monoclinic V(CO3)2 in No. 15 by HSE06 -> calculated minimum direct band gap 2.74 eV
rhombohedral YMgScZrO6 in No. 146 by HSE06 -> calculated minimum direct band gap 6.30 eV, calculated SOC-corrected band gap 6.20 eV
orthorhombic AgMgInSe3 (silver magnesium indium selenide) in No. 20 by HSE06 -> calculated minimum direct band gap 1.68 eV
PbHgI2 in R3m by r2SCAN+rVV10 -> calculated minimum direct band gap 2.08 eV, calculated SOC-corrected band gap 1.34 eV
orthorhombic Cs2MoO2F4 in No. 36 by HSE06 -> calculated minimum direct band gap 5.28 eV, calculated SOC-corrected band gap 5.26 eV
rhombohedral Lu6WO12 (lutetium tungsten oxide) in No. 148 by r²SCAN -> calculated minimum direct band gap 3.13 eV, calculated SOC-corrected band gap 2.81 eV
tetragonal LiBiS2 (lithium bismuth sulfide) in No. 141 by HSE06 -> calculated minimum direct band gap 1.21 eV
monoclinic Fr4KP4 (francium potassium phosphide) in No. 8 by r2SCAN+rVV10 -> calculated minimum direct band gap 0.42 eV, calculated SOC-corrected band gap 0.20 eV
Cs2CaCdCl6 in Fm-3m by r2SCAN+rVV10 -> calculated minimum direct band gap 4.84 eV
monoclinic Cs2CrCl5·4H2O in No. 15 by r2SCAN+U -> calculated minimum direct band gap 3.46 eV
monoclinic SrMnF5 (strontium manganese fluoride) in No. 15 by HSE06 -> calculated minimum direct band gap 4.10 eV
tetragonal K3(O2)I in No. 123 by HSE06 -> calculated minimum direct band gap 3.35 eV
tetragonal Sr2BiAlO6 (strontium bismuth aluminum oxide) in No. 87 by HSE06 -> calculated minimum direct band gap 2.30 eV, calculated SOC-corrected band gap 2.34 eV, calculated min. direct gap (incl. SOC) 2.34 eV
triclinic C12H24Ba2Cl2N4NiO18 in No. 2 by r2SCAN+U+rVV10 -> calculated minimum direct band gap 2.62 eV
monoclinic PmSmHo2N4 (promethium samarium holmium nitride) in No. 10 by HSE06 (remark: 4f levels left out) -> calculated minimum direct band gap 0.71 eV
monoclinic K2CaCeTe4 (potassium calcium cerium telluride) in No. 10 by HSE06 -> calculated minimum direct band gap 1.49 eV, calculated SOC-corrected band gap 0.92 eV, calculated min. direct gap (incl. SOC) 1.24 eV
triclinic VCl3 (vanadium chloride) in No. 2 by GW (G0W0@r2SCAN) -> calculated minimum direct band gap 2.21 eV, calculated SOC-corrected band gap 2.10 eV, spectral weight of the quasiparticle peak at the VBM 0.67, QP renormalization factor Z_CBM 0.66; vs lab value: VCl3 (R-3): band gap = 2.08 eV (film, 1 layer, 4.3 K, scanning tunnelling spectroscopy)
trigonal FeAl2S4 (iron aluminum sulfide) in No. 164 by HSE06 -> calculated minimum direct band gap 2.49 eV
monoclinic Tl3Pr2TbS6 (thallium praseodymium terbium sulfide) in No. 12 by r2SCAN+rVV10 (remark: 4f levels left out) -> calculated minimum direct band gap 2.28 eV, calculated SOC-corrected band gap 1.74 eV, calculated min. direct gap (incl. SOC) 2.12 eV
YCuTe2 in R-3m by HSE06 -> calculated minimum direct band gap 2.07 eV
Ra2CaCu2HgO6 in P4/mmm by HSE06 -> calculated minimum direct band gap 2.49 eV, calculated SOC-corrected band gap 1.63 eV
monoclinic NiSeO2 in No. 5 by HSE06 -> calculated minimum direct band gap 2.42 eV
Ca7H12Cl2 in P-6 by GW (G0W0@r2SCAN) -> calculated minimum direct band gap 6.32 eV, spectral weight of the quasiparticle peak at the VBM 0.79, QP renormalization factor Z_CBM 0.81
triclinic YbSbO4 in No. 2 by r²SCAN -> calculated minimum direct band gap 0.85 eV, calculated SOC-corrected band gap 0.64 eV